Calculated properties

We ran r2SCAN meta-GGA on BaI$_{4}$ in P$\bar{1}$ and found that its enthalpy of formation is -1.43 eV atom⁻¹.
When orthorhombic SrPbO3 in Pnma is calculated with vdW-DF2, the enthalpy of formation is -1.98 eV atom⁻¹. Experiment gives it a formation enthalpy of -949.4 kJ/mol (powder, 298.15 K, isoperibol solution calorimetry in 6M HCl).
We ran r2SCAN meta-GGA on La$_{5}$Mg$_{4}$Sc in P4/mmm and found that its enthalpy of formation is -0.08 eV atom⁻¹.
When CsHf$_{4}$Ni$_{4}$Te$_{10}$Y in Cm is calculated with r2SCAN meta-GGA, the enthalpy of formation is -0.95 eV atom⁻¹.
We ran r2SCAN meta-GGA on F$_{6}$NiScTl in P312 and found that its enthalpy of formation is -3.06 eV atom⁻¹.
When In2AlS4 in Imma is calculated with r2SCAN+rVV10, the enthalpy of formation is -0.83 eV atom⁻¹.
We ran r2SCAN meta-GGA on Mo$_{3}$Si$_{4}$Zr$_{2}$ in P2$_{1}$/c and found that its enthalpy of formation is -0.72 eV atom⁻¹.
When BeCu2GeTe3Se in P1 is calculated with DFT (PBEsol), the enthalpy of formation is -0.18 eV atom⁻¹.
We ran r2SCAN meta-GGA on Fe$_{2}$Ga$_{4}$Zr$_{3}$ in C2/m and found that its enthalpy of formation is -0.46 eV atom⁻¹.
We ran DFT (PBE) on δ-CW and found that its enthalpy of formation is -0.14 eV atom⁻¹. When it is measured, the formation enthalpy is -38 kJ/mol (298 K).
When CuAu-type IrNb is calculated with r2SCANh, the enthalpy of formation is -0.64 eV atom⁻¹.
We ran r2SCAN meta-GGA on DyMnSi in P4/nmm and found that its enthalpy of formation is -0.68 eV atom⁻¹.
When Rb3Mg2NpSe6 in C2/m is calculated with r2SCAN+rVV10, the enthalpy of formation is -1.43 eV atom⁻¹.
We ran DFT (PBEsol) on VRuP in F-43m and found that its enthalpy of formation is -0.53 eV atom⁻¹.
When post-perovskite CaIrO$_{3}$ is calculated with DFT (PBEsol) (remark: doubtful), the enthalpy of formation is -1.77 eV atom⁻¹.
When AlBiNi$_{2}$Ti$_{2}$ in I$\bar{4}$2d is calculated with r2SCAN meta-GGA, the enthalpy of formation is -0.45 eV atom⁻¹.
When TiPtSi in P63mc is calculated with TPSS, the enthalpy of formation is -0.92 eV atom⁻¹.
When Mo5NiP2 in P-4 is calculated with r2SCAN+rVV10, the enthalpy of formation is -0.38 eV atom⁻¹.
When C$_{3}$GeHf$_{5}$Ta in P3m1 is calculated with HSE06 hybrid DFT (remark: doubtful: it includes the strain energy of another functional's geometry), the enthalpy of formation is -0.61 eV atom⁻¹.
We ran PET-OMat-S (machine-learned potential) on SiTiZr in Fmmm and found that its enthalpy of formation is -0.69 eV atom⁻¹.
When VCo4Ga3 in I4/mmm is calculated with r2SCAN meta-GGA, the enthalpy of formation is -0.25 eV atom⁻¹.
When Pd2PtAg in Cmmm is calculated with r2SCAN meta-GGA, the enthalpy of formation is -0.07 eV atom⁻¹.
When L21 AlHfNi$_{2}$ is calculated with RPBE, the enthalpy of formation is -0.61 eV atom⁻¹. When AlHfNi2 (Fm-3m) is measured, the formation enthalpy is -232.8 kJ/mol (high-temperature direct synthesis calorimetry).
We ran r2SCAN meta-GGA on BaSrInVO6 in F-43m and found that its enthalpy of formation is -2.66 eV atom⁻¹.